Experimental results

[lab-measured] Cr2FeS4 (Fd-3m, Z = 8, diffraction): volume of the conventional unit cell = 998.5 Å³
[lab-measured] Na6ClF(SO4)2 (sulfohalite, Fm-3m, Z = 4, powder X-ray diffraction): volume of the conventional unit cell = 1030 Å³
[lab-measured] Mg2Sn (β, fcc, Fm-3m, 12 atoms per cell): volume of the conventional unit cell = 314.4 Å³
[lab-measured] C10H7CaN3O5 (P212121, Z = 4, 298 K, diffraction): volume of the conventional unit cell = 1067 Å³
[lab-measured] GdMg2 (Fd-3m, Z = 8, diffraction): volume of the conventional unit cell = 630.5 Å³
[lab-measured] InP (cubic, F-43m, Z = 4): volume of the conventional unit cell = 202.6 Å³
[lab-measured] YTl5Co2N12O24 (Pn-3, 88 atoms per cell, diffraction): volume of the conventional unit cell = 1191 Å³
[lab-measured] NpSe (NaCl type, Fm-3m, Z = 4, 298 K): volume of the conventional unit cell = 195.7 Å³
[lab-measured] ZrCo (Pm-3m, 2 atoms per cell, diffraction): volume of the conventional unit cell = 32.19 Å³
[lab-measured] ZnC6N10H8S2 (P-1, Z = 2, 295 K, diffraction): volume of the conventional unit cell = 661.5 Å³
[lab-measured] Cu (Fm-3m, 4 atoms per cell, powder XRD): volume of the conventional unit cell = 47.18 Å³
[lab-measured] Ti5P4O20 (P212121, Z = 4, 293 K, diffraction): volume of the conventional unit cell = 1380 Å³
[lab-measured] MoB2 (AlB2 type, P6/mmm, Z = 1): volume of the conventional unit cell = 24.43 Å³
[lab-measured] KCl (fcc, Fm-3m, Z = 4): volume of the conventional unit cell = 250 Å³
[lab-measured] Tc (hcp, P63/mmc, 2 atoms per cell, 298 K): volume of the conventional unit cell = 28.82 Å³
[lab-measured] C4H5O2 (P-1, 22 atoms per cell, 213 K, diffraction): volume of the conventional unit cell = 212.1 Å³